First-principles data

## SrWO4 in P4/nbm, N on O's site
r²SCAN with HSE06 band edges results
remark: further charges may be stable
zero phonon line (electron capture at charge 0): 2.67 eV
relaxation energy (electron capture at charge 0): 1.20 eV
mean phonon energy (electron capture at charge 0): 63 meV
lower bound on the Huang Rhys factor (electron capture at charge 0): 18.9
classical barrier to nonradiative capture (electron capture at charge 0): 0.45 eV
emission peak if radiative (electron capture at charge 0): 1.47 eV

## V3Mn2Ga2 in R-3m
r²SCAN results
field gradient Vzz (Mn): -2.02 ×10²¹ V/m²
field gradient's asymmetry (Mn): 0.00
quadrupole coupling size (Mn): 16.1 MHz
highest NQR line (Mn): 4.84 MHz
field gradient Vzz (Ga): 3.73 ×10²¹ V/m²
field gradient's asymmetry (Ga): 0.00

## C2H8Cl3MnN in P21/c
r²SCAN+rVV10 results
bulk over shear modulus: 2.65
longitudinal sound speed: 3.72 km/s
transverse sound speed: 1.87 km/s
mean sound speed: 2.09 km/s
Debye temperature: 275 K
minimum lattice thermal conductivity: 0.81 W/(m K)

## MnNd4OSe6 in P63mc, temperature: 300 K
r²SCAN results
frequency below which heat is carried (50%): 38 cm-1
frequency below which heat is carried (90%): 142 cm-1

## Ga3Mg2Ru in R-3m, (0001) in-plane biaxial strain of -3%
WC results
volume: 15.8 Å³ per atom

## I6In2KRb3 in C2/m
r²SCAN+rVV10 results
field gradient Vzz (K): 0.25 ×10²¹ V/m²
field gradient's asymmetry (K): 0.20
quadrupole coupling size (K): 0.369 MHz
highest NQR line (K): 0.186 MHz
field gradient Vzz (In): 0.44 ×10²¹ V/m²
field gradient's asymmetry (In): 0.10

## BaLa5In3 in P-62m
r²SCAN results
states at the Fermi level per eV per atom of its element (Ba 5d): 0.44
states at the Fermi level per eV per atom of its element (La 5d): 0.70
states at the Fermi level per eV per atom of its element (La 4f): 0.079
states at the Fermi level per eV per atom of its element (In 5s): 0.016
states at the Fermi level per eV per atom of its element (In 5p): 0.39

## Ba2In5P5 in Pnma, (001) facet, InP termination above In and P, from the bulk band edges
r²SCAN+rVV10 results
surface ionization energy: 4.29 eV

## B2 AgMg
r²SCAN results
resistivity at 300 K of a square wire 8 nm wide in r2SCAN, with any correction for spin-orbit coupling: 12.9 μΩ cm
Drude lifetime of the electrons at 300 K: 17.53 fs
phonon-limited resistivity at 77 K by Ziman's formula in r2SCAN, with any correction for spin-orbit coupling: 0.72 μΩ cm
plasma energy in r2SCAN: 8.62 eV
rise of the phonon-limited resistivity with temperature at 300 K in r2SCAN, with any correction for spin-orbit coupling: 0.353 % per K
ratio of the highest to the lowest resistivity by direction in r2SCAN, with any correction for spin-orbit coupling: 1.00

## Al2CuO4 in Cm
HSE06 results
computed band gap: 0.91 eV

## tetragonal AgLaOS(001)/cubic ScN(100) junction
r²SCAN+rVV10 results
shortest distance across: 2.18 Å

## Co3FeN4 in I-42m
r²SCAN results
mean spins with what they induce (Fe): 0.35 μB

## Al5O12Yb3 in Ia-3d
r²SCAN results
nearest neighbours (Al–O): 1.76 Å
nearest neighbours (Yb–O): 2.29 Å

## C10H6N2O2 in P-1
r²SCAN+rVV10 results
volume: 10.3 Å³ per atom
expt.: volume = 11.17 Å³/atom (293 K, diffraction)

## PPd5Sb in P4/mmm
r²SCAN results
states at the Fermi level: 0.60 per eV per atom

## BaO3Si in R-3m, -3% [1-100] uniaxial strain
r²SCAN results
energy relative to the unstrained cell: 8.387 meV/atom
uniaxial stress, positive in tension: -7.710 GPa